[r2SCAN] tetragonal Mg4PdZn3 (P4/mmm): ρλ product along the least favorable axis = 12.6 ×10⁻¹⁶ Ω m²
[r2SCAN] tetragonal BaCuAuP (P4/nmm): real permittivity ε′ at 633 nm = 1.6, absorptive part ε_2 of the complex permittivity for 633 nm light = 7.8
[r2SCAN shifted to the HSE06 gap] KAg2InF6 (P21/c): long-wavelength index of refraction = 1.55, optical permittivity ε_opt = 2.40, RI at 589 nm = 1.56, birefringence Δn at long wavelengths = 0.010, optical birefringence at 589 nm = 0.011, Abbe number = 52
[r2SCAN+D3] monoclinic GdCOB (Cm): atomic volume = 12.4 A^3/atom; vs experimental value: volume 12.49 Å³/atom (diffraction)
[r2SCAN] fluorite calcium fluoride, (V(F)–La(Ca)) defect complex (remark: the host may rearrange around La_Ca(-1)): binding energy of the complex for (La(Ca)-V(F))^2- from La(Ca)^1- + V(F)^1- (> 0 is attractive) = 0.15 eV
[r2SCAN+rVV10] glassy hafnium lanthanum oxynitride (La/(Hf+La) = 0.21, N/(N+O) = 0.07) (remark: a learned potential made the glass): specific mass = 8.58 g cm⁻³
[r2SCAN] tetragonal Pd5CdAs (P4/mmm): atomic volume = 16.1 A^3/atom
[HSE06] alpha-quartz silica (P3221), (Sn(Si)–S(O)) defect complex: binding energy of the complex for Fermi energy at mid-gap (> 0 is attractive) = 0.86 eV, binding energy of the complex for neutral defects (> 0 is attractive) = 0.86 eV
[r2SCAN] rhombohedral BaPd2Si (R-3m): e-ph resistivity at 300 K (I ∥ ab) = 12.60 micro-ohm cm, c-axis electron-phonon resistivity at 300 K = 175.5 micro-ohm cm, electron-phonon interaction constant lambda = 0.514, electron mean free path at 300 K = 6.349 nm
[r2SCAN] orthorhombic ScCoSn (Cmcm): atomic volume = 17.9 A^3/atom
[BLYP] orthorhombic Pb2SnS3 (Immm), biaxially strained by +0.5% in the (010) plane: energy relative to the unstrained structure = 0.477 meV/atom, half-trace of the in-plane stress tensor (compression negative) = 0.572 GPa
[r2SCAN+U] Na2PbUCl8 (P2/m): magnitude of the spin contribution to the uranium magnetic moment in the presence of SOC = 1.75 Bohr magnetons, total spin magnetic moment with spin-orbit coupling = 1.89 μB per formula unit
[r2SCAN] Sc3FeC4 (Immm): ħω_p = 2.13 eV, v_F,rms = 2.14 ×10⁵ m/s, product of resistivity and mean free path = 28.8 ×10⁻¹⁶ Ω m², minimum plasma energy ħω_p = 1.53 eV, maximum plasma energy ħω_p = 2.61 eV, figure of merit ρλ along the optimal transport axis = 21.4 ×10⁻¹⁶ Ω m²
[r2SCAN with HSE06 band edges] monoclinic ZnSiAsP (Cc), Al(Zn): (1+/0) level relative to the valence band maximum = 1.77 eV, (1+/0) level's depth below the conduction band minimum = 0.04 eV
[r2SCAN] tetragonal Ag2ZnSiSe4 (I-4): Ag 4d orbital occupancy per atom = 9.9, normalized first moment of the occupied Ag 4d projected density of states about the VBM = -3.06 eV, Zn 3d orbital occupancy per atom = 10, normalized first moment of the occupied Zn 3d projected density of states about the VBM = -6.72 eV, Si 3p orbital occupancy per atom = 2.2, Se 4p orbital occupancy per atom = 4.8
[r2SCAN] Pd4Au5Ga (C2/m): elastic stiffness constant C44 = 60.9 GPa, elastic stiffness constant C55 = 30.9 GPa, elastic stiffness constant C66 = 41.2 GPa, elastic stiffness constant C15 = 15.3 GPa, elastic stiffness constant C25 = 14.1 GPa, elastic stiffness constant C35 = -17.1 GPa
[PBEsol] tetragonal Mg2Y2Au2AgZn (P-4m2): lowest zone-center optical phonon frequency (negative if imaginary) = 31.47 cm⁻¹, e-ph resistivity at 300 K (I ∥ ab) = 27.39 micro-ohm cm, c-axis electron-phonon resistivity at 300 K = 27.20 micro-ohm cm, electron-phonon interaction constant lambda = 0.592, electron mean free path at 300 K = 4.689 nm
[r2SCAN+U+rVV10] triclinic KLi2MnBr6 (P-1): m_e* at 7° from a = 11 m0
[r2SCAN+rVV10] triclinic KAg2IBr8 (P-1): zz component of the K electric-field-gradient tensor in its principal axis system = 2.38 ×10²¹ V/m², asymmetry parameter of the electric field gradient at K = 0.09, K NQCC (absolute value) = 3.46 MHz, highest ν_NQR(K) = 1.73 MHz, zz component of the Ag electric-field-gradient tensor in its principal axis system = 4.18 ×10²¹ V/m², asymmetry parameter of the electric field gradient at Ag = 0.72
[r2SCAN+rVV10 shifted to the HSE06 gap] C19H16AuClN2 (Cc): long-wavelength index of refraction = 1.87, optical permittivity ε_opt = 3.49, RI at 589 nm = 1.94, birefringence Δn at long wavelengths = 0.248, optical birefringence at 589 nm = 0.311, Abbe number = 16
[HSE06 with spin–orbit coupling] rhombohedral SnGeTe2 (R-3m): Seebeck coefficient along a at zero doping and T = 300 K = 201 uV/K, Seebeck coefficient along a at zero doping and T = 600 K = 144 uV/K, Seebeck coefficient along a at zero doping and T = 900 K = 85 uV/K, S_c (undoped, 300 K) = -121 uV/K, S_c (undoped, 600 K) = -19 uV/K, S_c (undoped, 900 K) = -10 uV/K
[r2SCAN+rVV10 with HSE06 band edges] cadmium telluride, Cu(Cd), defect formation energy minimized over growth conditions (remark: further charges may be stable): charge-state 0 formation energy (E_F at the VB maximum) = 0.57 eV, charge-state -1 formation energy (E_F at the VB maximum) = 1.09 eV
[AM05] rhombohedral CsLi2As (R-3m): electron effective mass = 0.21 m0
[r2SCAN with spin–orbit coupling] orthorhombic BaZnZr2N4 (Cmcm): spin-splitting energy ΔE (VB) = 0.00 meV, α (VB spin splitting) = 0.00 eV Å, conduction-band spin splitting = 0.00 meV, spin-splitting strength α in the conduction band = 0.00 eV Å